rhombohedral Ca3Pd2 [R-3, no. 148] by r2SCAN => field gradient Vzz (Pd) -6.75 ×10²¹ V/m², field gradient's asymmetry (Pd) 0.28, quadrupole coupling size (Pd) 108 MHz, highest NQR line (Pd) 31.8 MHz
orthorhombic Ce4O4S3 [Pbam, no. 55], temp. 300 K by r2SCAN => lattice thermal conductivity (a) 1.8 W/(m K), lattice thermal conductivity (b) 1.3 W/(m K), lattice thermal conductivity (c) 2.6 W/(m K)
WS2(0001) deposited on SiGe(110) by r²SCAN+rVV10 => work of separation 0.275 J/m², shortest distance across 3.29 Å, interface dipole -0.00577 eV
VPd2Cd [Cmmm] by PBEsol => volume 15.0 Å³/atom
tetragonal V2MoNi [P4/mmm, no. 123], under 3 GPa pressure by WC => density of states within about 0.2 eV of the Fermi level 1.268 states/eV per atom
orthorhombic NH4HF2 [Pmna, no. 53] by r²SCAN+rVV10 shifted to the HSE06 gap => refractive index at long wavelengths 1.39, electronic permittivity 1.94, refractive index at 589 nm 1.40, birefringence at long wavelengths 0.020, birefringence at 589 nm 0.020, Abbe number 120; vs experimental value: refractive index = 1.39 (solid, at 589 nm)
orthorhombic KCN [Pmmn, no. 59] by revPBE+D3 => energy of formation -0.31 eV/atom; vs experimental value: KCN (Fm-3m): formation enthalpy = -113.5 kJ/mol (298 K)
IrSi3P3 [P1] by r2SCAN => distance to the next valence band 0.50 eV
Au3Cu–GaSb(001) interface by r2SCAN => interface energy 0.44 J/m²
Ba4Cu3Ge20 [Pm-3n] by r2SCAN => volume 22.6 Å³/atom; vs experimental value: volume = 22.53 Å³/atom (diffraction)
tetragonal Sr2Pd3Ga4Sn [P-4m2, no. 115] by r2SCAN => absorption of a small sphere in water (400 to 700 nm) 25 μm²/μm³, absorption of a small sphere in water (700 to 1350 nm) 5.5 μm²/μm³
tetragonal Rb2CdPbTe4 [P42/mcm, no. 132] by LDA => calculated band gap 0.00 eV
orthorhombic MgTa2O6 [Pbcn, no. 60], Cl atom occupying an O lattice site (ClO), 8d site (0.08, 0.12, 0.59) by HSE06 (remark: further charges may be stable) => transition level above valence band (+1/0) 4.53 eV, transition level below conduction band (+1/0) 1.23 eV, transition level above valence band (0/-1) 4.61 eV, transition level below conduction band (0/-1) 1.15 eV
orthorhombic LaAuO3 [Ama2, no. 40], in the LaCuO3 lattice by PBEsol => bulk modulus 154 GPa
monoclinic ordered In0.25Al0.75N [Cm, no. 8], O atom occupying a N lattice site (ON), 2a position, fractional coordinates 0.42, 0, 0.73, equilibrated with the crystal's decomposition phases by r²SCAN with HSE06 band edges (remark: further charges may be stable) => formation energy with Fermi level at valence band top (charge +1) -1.65 eV
AgCoSe2 [C2/m] by r2SCAN => density 6.720 g/cm³, mean distance to the nearest neighbour 2.406 Å, mean distance from Se to its 4 nearest neighbours 2.406 Å